Values from experiment

C4H2NS (P21/c, 32 atoms per cell, 153 K, diffraction) by measurement -> unit cell volume 374.2 Å³
PuPt3 (Pm-3m, 4 atoms per cell, diffraction) by measurement -> unit cell volume 69.27 Å³
YPtBi (half-Heusler (MgAgAs type), F-43m, 12 atoms per cell, single crystal, X-ray diffraction) by measurement -> unit cell volume 292.8 Å³
LaTaO4 (P21/c, Z = 4, diffraction) by measurement -> unit cell volume 326 Å³
C6H9O2N3 (P212121, Z = 4, 295 K, diffraction) by measurement -> unit cell volume 714.8 Å³
Li7Sn3 (P21/m, 20 atoms per cell, diffraction) by measurement -> unit cell volume 367.1 Å³
UCo4B4 (P42/nmc, Z = 2, diffraction) by measurement -> unit cell volume 182.8 Å³
CrB2 (P6/mmm, Z = 1, powder, 300 K, X-ray diffraction) by measurement -> unit cell volume 23.45 Å³
MgSc (CsCl type, Pm-3m, 2 atoms per cell, stoichiometric composition) by measurement -> unit cell volume 46.54 Å³
PbTe (altaite, B1, Fm-3m, 8 atoms per cell) by measurement -> unit cell volume 266.9 Å³
H3C4NO3 (P21/c, 44 atoms per cell, 150 K, diffraction) by measurement -> unit cell volume 437.3 Å³
PtSe2 (CdI2 type (C6), P-3m1, 3 atoms per cell) by measurement -> unit cell volume 60.64 Å³